With r2SCAN, we obtain for CsAg2AsO4 in I-42m a minimum As–O interatomic distance of 1.70 Å, a minimum Ag–O interatomic distance of 2.40 Å and a minimum Cs–O interatomic distance of 2.97 Å. With HSE06, we obtain for the Sb–vacancy complex (Sb_{Si}–V_{Si}) in zinc-blende Si0.5Ge0.5 (ordered alloy structure) (remark: Sb_Si–v_Si(-2) can rearrange into a lower defect; Sb_Si–v_Si can rearrange into a lower defect) a net spin moment at charge -2 of 1 μ_B. With r2SCAN, we obtain for Ru6PdPt6Cu3Au5(001) surface in Cm (slab: large) a hydrogen adsorption energy calculated with the r²SCAN functional of -0.07 eV, a r²SCAN adsorption energy of OOH of 4.30 eV and an E_ads(H) − E_ads(OOH) (r²SCAN) of -4.37 eV. Calculations on pyrite-type GeN2(110) surface (8.3 Å thick film) with PET-OMat-S (machine-learned potential) yield a surface energy σ of 1.97 J/m². As measured, HfGeTe4 (Cmc21) has a band gap of 0.6 eV (UV-vis-NIR absorption). With HSE06, we obtain for HfGeTe4 in Cmc21 a calculated band gap of 0.78 eV. Calculations on FeOsZn in P4/nmm with r2SCAN yield a modulus of rigidity (G) of 100 GPa, a modulus of elasticity of 251 GPa, a negative ratio of transverse to axial strain of 0.25, a theoretical density of 12.8 g/cc, a bulk modulus B of 166 GPa and an A_U of 0.65. Calculations on KSnVTe4 in Pm with r2SCAN+rVV10 yield a principal EFG component V_zz at the V site of -6.45 ×10²¹ V/m², an EFG asymmetry (V) of 0.80, a V quadrupolar coupling constant C_Q (absolute value) of 8.11 MHz and a highest nuclear quadrupole resonance frequency of vanadium of 1.62 MHz. Calculations on Te5Se in P1 with PET-OMAD-S (machine-learned potential) yield a formation enthalpy of 0.00 eV atom⁻¹. With r2SCAN, we obtain for Zr3C2 in C2/m a plasma frequency ω_p of 3.46 eV, a Fermi velocity v_F (rms) of 4.36 ×10⁵ m/s, a resistivity–mean free path product (ρλ) of 18.5 ×10⁻¹⁶ Ω m², a smallest principal plasma frequency of 2.79 eV, a ħω_p (max) of 3.79 eV and a ρλ along the most favorable axis of 15.9 ×10⁻¹⁶ Ω m². Calculations on the Al–Mg complex (Al_{Si}–Mg_{Si}) in alpha-quartz silicon dioxide with HSE06 (remark: the host may rearrange around Al_Si–Mg_Si(0); the host may rearrange around Mg_Si(0)) yield an E_b for Al_{Si}^0 + Mg_{Si}^0 -> (Al_{Si}–Mg_{Si})^0 (energy released on pairing) of 1.98 eV. Calculations on Sr6PtSb2 in P-62m with r2SCAN+rVV10 yield a plasma frequency ω_p of 1.26 eV, a Fermi velocity v_F (rms) of 2.56 ×10⁵ m/s, a resistivity–mean free path product (ρλ) of 88.8 ×10⁻¹⁶ Ω m², a smallest principal plasma frequency of 0.52 eV, a ħω_p (max) of 2.05 eV and a ρλ along the most favorable axis of 34.8 ×10⁻¹⁶ Ω m². Calculations on SnP3O9 in P312 with r2SCAN yield an electron band mass of 1.50 m₀. Calculations on V4Ir5Zn in P4/mmm with r2SCAN yield a density of states at the Fermi level of 0.64 per eV per atom. With r2SCAN+rVV10, we obtain for aluminium selenide (Al2Se3) in P3m1 a largest phonon frequency in the Brillouin zone of 467 1/cm, a zone-center wavenumber ν_LO of the highest longitudinal mode of 467 1/cm, a ⟨ω_ph⟩ of 205 1/cm, a Debye temperature from the mean phonon frequency of 393 K, a widest gap in the phonon density of states of 34 1/cm and a vibrational zero-point energy of 38.1 meV atom⁻¹. Calculations on Y3NiPt2Zn3(10-10) surface in P-62m (Pt termination above Y) with r2SCAN yield a work function of 3.65 eV. With r2SCAN, we obtain for PtCuZn6 in R-3m a formation enthalpy of -0.19 eV atom⁻¹.